DFT results

Formula; Space group; Case; Method; V/N [A^3/atom]; lab value
BaSrMgAs2; Cmc21; at 0.5 GPa; PBEsol; 29; -
Ba2Cu2Cr2TeS5; Pm; -; r2SCAN; 22; -
ScMg2Zr2; I4/mmm; -; r2SCAN; 23; -
Ba2LuBiO6; R-3; -; PBEsol; 15; -
3R-molybdenum diselenide; -; +0.5% axial strain in the [1-100] direction; r2SCAN+D3(BJ); 21; -
fluorite-type barium fluoride; -; C2/m starting geometry; PBEsol; 19; volume 19.86 Å³/atom (diffraction)
SrVMoO6; P1; -; r2SCAN+U; 14; -
Pb3SnSe2S2; Pmm2; superlattice with 1/1 periodicity; PBEsol; 27; -